DFT results

Formula & Symmetry & Functional & Bulk elastic modulus [GPa] & experimental value \\
\hline
Ti$_{8}$ON$_{7}$ & Fm-3m & r²SCAN & 284 & - \\
ScPd$_{4}$Ag & C2/m & r²SCAN & 150 & - \\
Co$_{12}$Pt$_{17}$ & I-43m & r²SCAN & 237 & - \\
Sc4Mg3Cu & P4/mmm & r²SCAN & 56 & - \\
SrCr3(BO3)4 & R32 & r2SCAN+U & 176 & - \\
MgNiRh$_{2}$C & P4/mmm & r²SCAN & 210 & - \\
V$_{3}$Cr$_{2}$Fe & P4/mmm & r²SCAN & 133 & - \\
AlTiN2 & P4/mmm & r²SCAN & 279 & - \\
Sr$_{4}$Zn$_{3}$Si & Pmm2 & PET-MAD-S 1.6 (machine-learned potential) & 29 & - \\
MoCr$_{2}$C & Cmcm & r²SCAN & 321 & - \\
HfCo$_{6}$Ga$_{6}$ & Immm & r²SCAN & 154 & - \\
La$_{2}$Fe$_{2}$B$_{2}$C & C2/m & r²SCAN & 95 & - \\
MnAs$_{2}$Se$_{4}$ & C2/m & r2SCAN+rVV10 & 29 & - \\
SrCaYBiO6 & P-1 & r²SCAN & 132 & - \\
HfCoAl2 & Cmcm & r²SCAN & 148 & - \\
CoZnSn & Cmcm & r²SCAN & 111 & - \\
ZnCr$_{2}$F$_{12}$ & P-1 & r2SCAN+U+rVV10 & 28 & - \\
Ag2AuSbS4 & Pmn21 & r²SCAN & 38 & - \\
Ca$_{4}$AsTe$_{2}$Cl & I4/mmm & PET-MAD-S 1.6 (machine-learned potential) & 36 & - \\
Mg$_{10}$Si$_{3}$O$_{14}$(OH)$_{4}$ & Pnn2 & r2SCAN, Reuss's bound at 300 K & 144 & Mg10Si3O14(OH)4 (superhydrous phase B, Pnnm): bulk modulus 142.6 GPa (300 K, pressure derivative 5.8, quartz pressure standard, diamond anvil cell compression) \\
Ag2HgGeS2Se2 & Fmm2 & GGA-PBEsol & 60 & - \\
MgHf2Co2Ir2Al & P-4m2 & r²SCAN & 177 & - \\
C15 CaAl$_{2}$ & - & BLYP & 48 & bulk modulus 47 GPa \\
W3Te2S4 & C2/c & r2SCAN+rVV10 & 48 & - \\
Zr$_{2}$SnN & P6$_{3}$/mmc & r²SCAN & 148 & - \\
RhIrCuSi & F-43m & r²SCAN & 269 & - \\
B2 TiCo & Pm-3m & r²SCAN & 161 & bulk modulus 154 GPa \\
CrFe$_{2}$Ni$_{5}$ & I4/mmm & r²SCAN & 192 & - \\
Zr$_{4}$GaGe$_{3}$ & Pm & r²SCAN & 130 & - \\
Y8P3SeS4 & R-3m & r²SCAN & 91 & - \\
Rb$_{2}$CuBr$_{5}$ & P4/mmm & r2SCAN+rVV10 & 17 & - \\
Ni$_{3}$RhGa$_{4}$ & R3 & r²SCAN & 169 & - \\